DFT results

We ran r2SCAN shifted to the HSE06 gap on RaCe2CoS5 (I4/mcm, No. 140) and found that its refractive index extrapolated to infinite wavelength is 2.43, its ion-clamped dielectric constant is 5.92, its index of refraction at 589 nm is 2.64, its optical anisotropy Δn in the long-wavelength limit is 0.063, its birefringence at 589 nm is 0.195 and its photon energy hν at the 1 per micron onset of direct absorption is 2.39 eV.

When EuIrGe3 (I4mm, No. 107) is calculated with rVV10, the volume per atom is 20.8 A^3/atom.

We ran GGA-PBEsol on CaCoSb2 (P4/nmm, No. 129) (pressure: 4 GPa) and found that its length of lattice vector a is 4.203 angstrom, its lattice parameter c is 9.494 angstrom, its ρ is 6.782 g cm⁻³, its mean nearest-neighbour distance is 2.767 angstrom, its distance from antimony to the closest atom in its first coordination shell is 2.486 angstrom and its longest Sb–X distance (X = first-shell neighbor) is 3.218 angstrom.

We ran r2SCAN+rVV10 on Na2YAcS4 (P2/m, No. 10) and found that its volume per atom is 24.7 A^3/atom.

When Y3PdO6 (R-3, No. 148) is calculated with r²SCAN, the yttrium 4d occupation number per atom is 1.2, the centroid of the occupied Y 4d PDOS (E_VBM = 0) is -3.42 eV, the palladium 4d occupation number per atom is 8.2, the centroid of the occupied Pd 4d PDOS (E_VBM = 0) is -3.21 eV, the oxygen 2p occupation number per atom is 4.9 and the centroid of the occupied O 2p PDOS (E_VBM = 0) is -2.97 eV.

When Ba4Sn3O10 (I4/mmm, No. 139) (at 600 kelvin) is calculated with r²SCAN, the lattice contribution to the thermal conductivity along a within one grain of size 100 nm is 2.7 W m-1 K-1, the phonon thermal conductivity in the b direction inside one 100 nm grain is 2.7 W m-1 K-1 and the intragranular κ_lat along the c axis (grain size 100 nm) is 1.4 W m-1 K-1.

When Mo4ReS9Te (Cm) (-1.6% biaxial strain in the (001) plane) is calculated with rVV10, the volume per atom is 19.1 A^3/atom.

We ran GGA-PBEsol on Ge2N2O (I4/mmm, No. 139) and found that its volume per atom is 13.3 A^3/atom. In experiments on Ge2N2O (Cmc21), the volume is 13.68 Å³/atom (diffraction).

When KNaAgPS4 (I-4) is calculated with r²SCAN, the electric field gradient (EFG) Vzz at sulfur nuclei is 19.1 ×10²¹ V/m², the asymmetry parameter η of the S EFG tensor is 0.22, the magnitude of e²qQ/h at the S site is 32.1 MHz and the highest nuclear quadrupole resonance frequency of sulfur is 16.2 MHz.

We ran BEEF-vdW on strontium pyrophosphate (Sr2P2O7) (C2/m, No. 12) and found that its volume per atom is 15.3 A^3/atom. When Sr2P2O7 (Pna21) is measured, the volume is 14.42 Å³/atom (diffraction).

We ran HISS on an aluminum-for-gallium substitution (Al(Ga)) in Y4GaTeSe2 (P2/m, No. 10) (site fraction 1/4) and found that its DOS within ~0.4 eV of EF is 0.305 states/eV per atom.

When FeNi7 (Fm-3m, No. 225) is calculated with r²SCAN, the intraband plasma frequency is 6.57 eV, the r.m.s. Fermi speed is 4.53 ×10⁵ m/s, the product of electrical resistivity ρ and carrier mean free path λ is 6.77 ×10⁻¹⁶ Ω m² and the transport spin polarization is 55 %.